Computed values

compound, space group, case, measured, functional, result
antifluorite Li2Se, -, -, -, DFT (PBE), harmonic mean of the directional hole effective masses 0.573 m_e
NaAlSe2, I4/mcm, -, -, r²SCAN+rVV10, calculated density 3.82 g/cm³; energy above the convex hull of competing phases 11 meV atom⁻¹; E_coh per atom 3.77 eV per atom
rutile SnO2, -, initial structure: rutile, "formation enthalpy -580.7 kJ/mol (tetragonal, 298 K)", DFT (PBEsol), E_form -1.75 eV per atom
Li4RbSb4, #71, -, -, "r²SCAN+rVV10, for the best-conducting or the mean polarisation", ħω_p of the lowest plasmon (most conductive polarisation or polarisation average) 11.87 eV
ordered Rb0.5K0.5H, #166, -, -, r2SCAN meta-GGA, net magnetization 0.00 μB per atom
Mg5Sb2Br4, C2, -, -, perturbation theory for the dielectric response (r²SCAN), electronic dielectric constant used for the polaron calculation 4.43
rock-salt CdTe, Fm-3m, -, -, DFT (PBE), density of electronic states g(E) within roughly 0.2 eV on either side of the Fermi level 0.450 states/eV per atom; mean Fermi speed 5.522 10⁵ m/s; total energy per atom referenced to the zinc-blende (B3) structure 175.3 meV atom⁻¹
rhombohedral BS, -, -, "band gap 3.1 eV (rhombohedral layered r-BS, powder, 300 K, UV-visible absorption spectroscopy)", HSE06 hybrid DFT, calculated band gap 3.26 eV
rhombohedral CrCl3, R-3, "u: 6.4, double counting: following, kelvin: 600", "CrCl3 (R-3): optical gap 1.76 eV (single crystal, low-temperature absorbance)", "PBEsol+DMFT at 600 K with U = 6.4 eV, paramagnetic", "paramagnetic DMFT band gap 2.4 eV; max. long-lived local moment mz (DMFT, PM phase) 3.1 μB; maximum DMFT instantaneous local moment √⟨m_z²⟩ 3.22 μB"
HfMnO3, #33, -, -, r²SCAN+U, net magnetization 0.00 μB per atom
β-Sn, #141, +0.8% (001) biaxial strain, -, PET-OMAD-S (machine-learned potential), softest optical mode frequency at q = 0 (negative if unstable) 39.37 cm-1
VO(OH)2, Cmcm, -, "VO(OH)2 (duttonite, C2/c): density 3.24 g/cm³", r²SCAN+D4, calculated density 3.41 g/cm³